Calculations on BaPdF₄ [#140] with HSE06 yield a formation energy of -2.8 eV/atom. With r²SCAN+rVV10, we obtain for Gd(NH₂)₃ [#182] a density of 3.67 g/cm³, an energy above competing phases of 6 meV/atom and a cohesive energy of 3.93 eV/atom. Calculations on HfRuPtSi₂ [#119] with PET-OMAD-S (machine-learned potential) yield an elastic constant C44 of 92.58 GPa, a Poisson's ratio (Hill average) of 0.299, a longitudinal speed of sound in a polycrystal of 5.292 km/s, a transverse speed of sound in a polycrystal of 2.833 km/s and an elastic Debye temperature of 380.0 K. Calculations on vacancy-ordered double perovskite Tl2ZrCl6 [Fm-3m] with r²SCAN+rVV10 yield an electron effective mass of 2.18 m_e. Experimentally, CuBr (F-43m) has a longitudinal speed of sound of 3.33 km/s (single crystal, low temperature, resonant Brillouin scattering) and a Debye temperature of 163 K (from elastic constants, from the elastic constants measured by Hanson et al.). Calculations on CuBr [#225] with PBEsol yield a Poisson's ratio (Hill average) of 0.392, a longitudinal speed of sound in a polycrystal of 3.662 km/s, a transverse speed of sound in a polycrystal of 1.546 km/s and an elastic Debye temperature of 197.7 K. With GFN1-xTB (tight binding), we obtain for Nb₇Au [#229] a shear modulus (Hill average) of 49.17 GPa, a Young's modulus (Hill average) of 130.1 GPa, an elastic constant C11 of 152.6 GPa, an elastic constant C12 of 107.7 GPa, an elastic constant C44 of 82.54 GPa and a highest zone-centre vibration of the computed cell of 207.8 cm⁻¹. Calculations on YMnIn [#74] (double counting: fixed, kelvin: 600) with PBEsol+DMFT at 600 K with a fixed double counting yield a magnetic ions' share of the states at the poorer edge of the gap by DMFT, taken as 0 if there is no gap or a wide band sets it of 0.0 %. Calculations on antifluorite K₂S (pressure: 1.5 GPa) with PBEsol yield a lowest optical phonon at the zone centre (negative if imaginary) of 139.7 cm⁻¹, a mean lattice thermal conductivity at 300 K of 5.874 W/(m K) and a mean lattice thermal conductivity at 300 K with a single isotope of each element of 5.922 W/(m K). Calculations on LiHg₂GaSe₄ [#82] with r²SCAN+rVV10 yield a magnetic moment of 0.0 μB/atom. Calculations on Ti₆PtZnN₂ [#225] with r2SCAN yield a volume of 14 Å³/atom. With SCAN, we obtain for PbGa [#119] a calculated band gap of 0.0 eV. With PET-OMAD-S (machine-learned potential), we obtain for LiBaSb [#194] a bulk modulus of 31 GPa. Calculations on Sc₃GaO₆ [#33] with HSE06 yield a volume of 12 Å³/atom. With a learned potential, we obtain for NaMnF₃ [#1] (pair: Mn Na) a cost of the cheapest exchange of two atoms by a learned potential, in cells that it relaxed and DFT didn't of 0.00 eV and a height of the lowest other order in the smallest cells, or in any if it lies clearly below the crystal, by a learned potential, in cells that it relaxed and DFT didn't of -14 meV per atom. With r²SCAN+rVV10, we obtain for PbBr₂ [#225] a lowest optical vibration of 53 cm⁻¹ and a highest vibration at Γ, with the longitudinal shift of 135 cm⁻¹. Experiment gives MgO (Fm-3m) a surface ionisation energy of 6.7 eV (MIES). Calculations on the (112̄0) face of h-BN-type MgO (8.7 Å thick film) with LAK yield a surface ionization energy of 5.6 eV. Calculations on BaBe₅P₄ [#119] with r2SCAN yield a volume of 16 Å³/atom. With r²SCAN+rVV10, we obtain for CsAgCd3Te4 [C222] a formation energy of -0.6 eV/atom. Calculations on an isolated sheet of Sb₂Te₃ [#62] (2-layer stack) with PET-OMat-S+D3(BJ) (machine-learned potential) yield a cleavage energy of 0.5 J/m2. With r2SCAN, we obtain for Be₃NbN₃ [#187] a magnetic moment of 0.0 μB/atom. With PBEsol+DMFT at 600 K, paramagnetic, we obtain for Ca₂NiTcO₆ [#14] (double counting: following, kelvin: 600) a gap of the paramagnet by DMFT of 0.0 eV, a paramagnet's largest lasting local moment along one axis by DMFT of 1.8 μB and a largest instantaneous local moment along one axis by DMFT of 1.86 μB. With PBEsol, we obtain for PdAuSn [I4/mmm] a density of states within about 0.2 eV of the Fermi level of 0.452 states/eV per atom, a shear modulus (Hill average) of 28.65 GPa, a Young's modulus (Hill average) of 80.04 GPa, an elastic constant C11 of 155.0 GPa, an elastic constant C12 of 106.8 GPa and an elastic constant C13 of 107.4 GPa. With PBEsol, we obtain for Hf₃H₂S₂ [#166] a lowest plasma frequency of any direction of 3.28 eV, a highest plasma frequency of any direction of 3.52 eV, a root-mean-square Fermi velocity of 4.19 10⁵ m/s, a resistivity times mean free path of 19.9 10⁻¹⁶ Ω m², a resistivity times mean free path, along the best axis of 19.0 10⁻¹⁶ Ω m² and a resistivity times mean free path, along the worst axis of 21.9 10⁻¹⁶ Ω m². Calculations on PdBe₅ [#216] with PBEsol yield a ratio of the highest to the lowest resistivity by direction of 1.00, a phonon-limited resistivity at 300 K along the best direction of 26.72 μΩ cm, a resistivity at 300 K of a square wire 8 nm wide of 65.8 μΩ cm, a Drude lifetime of the electrons at 300 K of 20.6 fs, a plasma energy in PBEsol of 2.98 eV and a phonon-limited resistivity at 77 K by Ziman's formula of 1.81 μΩ cm. Calculations on the (10-11) surface of KSbO3 [R-3] (18.2 Å film) with PBEsol+D3 yield a surface electron affinity of 1.8 eV. With r2SCAN, we obtain for NaB2 [P6/mmm] a formation energy of 0.3 eV/atom. With PBEsol, we obtain for ScAgAu [I4mm] a volume of 18 Å³/atom. Calculations on ScB [#166] with PBE yield a magnetic moment of 0.0 μB/atom. With r²SCAN+U, we obtain for Li₂CrO₂F [#164] a density of 3.79 g/cm³ and an energy above competing phases of 3 meV/atom. Calculations on Li2PtO3 [C2/m] (temperature: 300) with Boltzmann equation in r²SCAN yield a mean lattice thermal conductivity in r2SCAN at 300 K of 4.1 W/(m K). With r2SCAN, we obtain for Bi2CoMnO6 [C2/c] a formation energy of -1.5 eV/atom. In the lab, In2S3 (β, I41/amd) shows a smallest direct gap of 2.0 eV (300 K, optical). With PBEsol, we obtain for In₂S₃ [#9] (remark: doubtful) a calculated smallest direct gap of 1.551 eV.